DFT results

Crystal; Space group; System; Theory; Remark; Result; experimental value
epsilon-InSe; P-6m2; sheet, 3 layers; DFT (LDA); -; surface EA 5.10 eV; InSe (layered, R3m): surface electron affinity 4.45 eV (few layers)
rhombohedral PbSiGe2; R3m; (11-20) face, thickness t = 4.2 Å; DFT-PBE; -; surface EA 4.24 eV; -
HfWO4; P21/c; (001) surface, 10.2 Å film; DFT-PBEsol; -; surface EA 3.81 eV; -
tetragonal TiGeO4; P-421m; (001) face, thickness t = 17.6 Å; DFT-PBE; -; surface EA 4.16 eV; -
Mo2SeS3; -; freestanding sheet; HSE06@PBE; -; EA 3.59 eV; -
WSeTe; -; neutral V_Se in a sheet, 36 atoms per supercell; revPBE; doubtful; EA 4.06 eV; -
TiO2(B); C2/m; (110) surface, 3.6 Å film; DFT-PBE; -; surface EA 4.31 eV; TiO2 (phase not stated): surface electron affinity 4.8 eV (single crystal, (110) face, derived from measured work function minus bulk Fermi level depth, UPS and conductivity)
trigonal Ge5Si; P3m1; (11-20) face, H-capped slab of thickness 4.0 Å; DFT-PBEsol; -; surface EA 3.12 eV; -
orthorhombic gallium aluminum arsenide (Ga2AlAs3); Imm2; (010) face, thickness t = 18.1 Å; DFT (LDA); -; surface EA 4.31 eV; -
hexagonal Sc2CO; P-6m2; (11-20) face, thickness t = 3.8 Å; DFT-PBE; -; surface EA 2.51 eV; -
M'-YTaO4; P2/c; (010) face, thickness t = 5.4 Å; DFT (LDA); -; surface EA 3.32 eV; -
orthorhombic WMoS3Te; Pmn21; freestanding sheet, 2-layer stack; HSE06@PBE; doubtful; surface EA 4.87 eV; -
CuInPI; R3m; (11-20) surface, 6.2 Å film; DFT-PBE; -; surface EA 4.20 eV; -
WMoTe4; Cm; sheet, 1 layer; DFT (LDA); -; surface EA 3.87 eV; -
monoclinic RbBSe3; P21/c; (010) face, thickness t = 12.3 Å; DFT-PBE; -; surface EA 2.05 eV; -
diamond cubic Si; Fd-3m; (111) face, H-capped slab of thickness 9.4 Å; HSE06@PBE; -; surface EA 3.44 eV; -